{"formula": "AlB2-type titanium diboride", "sg": "P6/mmm", "xc": "GGA-PBEsol", "lowest zone-centre optic mode frequency (negative when imaginary) [cm⁻¹]": 526.0, "electron-phonon coupling constant λ": 0.115, "electron mean free path λ (300 K) [nm]": 41.09}
{"formula": "triclinic Na2Si5B50O18", "sg": "P1", "xc": "r²SCAN+rVV10", "incompressibility [GPa]": 119}
{"formula": "tetragonal intermetallic Zr2Cd", "sg": "I4/mmm", "xc": "phonons alone in PBEsol, at 300 K", "electron mean free path λ (300 K) [nm]": 5.5}
{"formula": "MoRe2B", "sg": "Cmcm", "xc": "r²SCAN", "theoretical density [g/cm³]": 15.86, "ΔE vs. competing phases [meV atom⁻¹]": -18, "cohesion energy [eV/atom]": 7.01, "total DOS at the Fermi energy [per eV per atom]": 0.43}
{"formula": "half-Heusler LiCdP", "sg": "F-43m", "xc": "r²SCAN", "theoretical density [g/cm³]": 4.42, "cohesion energy [eV/atom]": 2.58}
{"formula": "tetragonal Ni2O(SO4)", "sg": "I41/amd", "xc": "r²SCAN+U", "theoretical density [g/cm³]": 4.36}
{"formula": "orthorhombic tantalum osmium boride (TaOsB)", "sg": "Pmma", "xc": "GGA-PBE", "atomic volume [Å³/atom]": 12.4}
{"formula": "monoclinic vanadia (V2O5)", "sg": "C2/m", "case": "temperature: 300", "xc": "Boltzmann equation in r²SCAN+rVV10", "r2SCAN BTE lattice thermal conductivity at 300 K, averaged over x, y and z [W m⁻¹ K⁻¹]": 4.35, "lab value": "V2O5 (Pmmn): thermal conductivity 4.4 W/(m K) (298 K)"}
{"formula": "Sc2OCl2", "sg": "P-3m1", "xc": "r²SCAN+rVV10", "width of the photon-energy interval showing hyperbolic behaviour [eV]": 1.08, "C* value in CIELAB colour space": 11, "CIE L*": 74, "red–green coordinate a*": 10, "CIELAB b*": -3, "solar absorptivity of a planar surface [%]": 46}
{"formula": "rhombohedral thorium hafnium phosphide (ThHfP2)", "sg": "R-3m", "xc": "the learned potential PET-MAD, at its own relaxed structure and not DFT's", "mean atomic volume of the MLFF-optimized structure [Å³/atom]": 21.27, "formation energy from a machine learning potential at its own optimized geometries [eV/atom]": -1.502, "ΔE_MLIP vs. competing phases (all phases MLIP-relaxed) [meV atom⁻¹]": 72}
{"formula": "rhombohedral nickel monoxide (NiO)", "sg": "R-3m", "case": "point defect O_i^×, simulation box of 28 atoms", "xc": "GGA-PBEsol", "total spin moment per cell [Bohr magnetons]": 0.000, "largest atomic spin magnetic moment [Bohr magnetons]": 1.192}
{"formula": "KVO2", "sg": "I-42d", "xc": "GGA-PBE", "net magnetic moment μ [μB per atom]": 0.50}
{"formula": "beta-BiI", "sg": "C2/m", "case": "+4.5% biaxial strain in the (001) plane", "xc": "PBE+D3(BJ)", "electron band mass [m0]": 0.15, "lab value": "BiI (C2/m): electron mass 0.15 m_e (2.6e+18 carriers per cm³, in the basal plane, Shubnikov-de Haas cyclotron mass)"}
{"formula": "tetragonal intermetallic Hf2Al", "sg": "I4/mcm", "xc": "r²SCAN+rVV10", "net magnetic moment μ [μB per atom]": 0.00}
{"formula": "rhombohedral praseodymium chromium boride (Pr2Cr17B3)", "sg": "R-3m", "xc": "GGA-PBE", "atomic volume [Å³/atom]": 13.2}
{"formula": "orthorhombic intermetallic TiMo3", "sg": "Cmmm", "xc": "GGA-PBEsol", "atomic volume [Å³/atom]": 15.4}
{"formula": "orthorhombic intermetallic LaScAu", "sg": "Pnma", "xc": "r²SCAN", "theoretical density [g/cm³]": 8.09, "ΔE vs. competing phases [meV atom⁻¹]": 24, "cohesion energy [eV/atom]": 4.44, "total DOS at the Fermi energy [per eV per atom]": 1.16}
{"formula": "Ti4CN2", "sg": "I4/mmm", "xc": "GGA-PBEsol", "incompressibility [GPa]": 240}
{"formula": "trigonal yttrium aluminum nitride (YAlN2)", "sg": "P3m1", "xc": "LDA", "harmonic mean of the directional hole effective masses [m0]": 1.719}
{"formula": "LaMn2N2", "sg": "I4/mmm", "xc": "r²SCAN", "maximum on-site magnetic moment [Bohr magnetons]": 3.08, "Js [T]": 0.00, "absolute DOS spin polarization at EF [%]": 0.0, "E(lowest non-FM order) − E(FM) [meV per magnetic atom]": -361.4}
{"formula": "chalcopyrite silver aluminium telluride", "xc": "PBE+D3", "calculated energy band gap [eV]": 1.32, "lab value": "band gap 2.27 eV (300 K, room-temperature measurement quoted from Tell et al.)"}
{"formula": "tetragonal calcium titanium nitride (Ca5Ti2N10)", "sg": "I4/mmm", "xc": "r²SCAN", "atomic volume [Å³/atom]": 13.5}
{"formula": "tetragonal thallium iron sulfide (TlFeS2)", "sg": "I-4m2", "xc": "r²SCAN+rVV10", "splitting between the top two valence bands at the VBM [eV]": 0.36, "minimum energy separation to the next conduction band for states near the CBM [eV]": 0.13, "minimum VB1–VB2 splitting over states near the VBM [eV]": 0.26}
{"formula": "trigonal GaBP2", "sg": "P3m1", "case": "(0001) biaxial strain, ε = +2%", "xc": "GGA-PBEsol", "C33 [GPa]": 292.1, "C44 [GPa]": 64.74, "ΔE vs. the undeformed cell [meV atom⁻¹]": 9.153, "mean in-plane stress (negative in compression) [GPa]": 4.850, "Poisson's ratio (Hill)": 0.190, "longitudinal acoustic velocity (polycrystalline average) [km s⁻¹]": 7.377}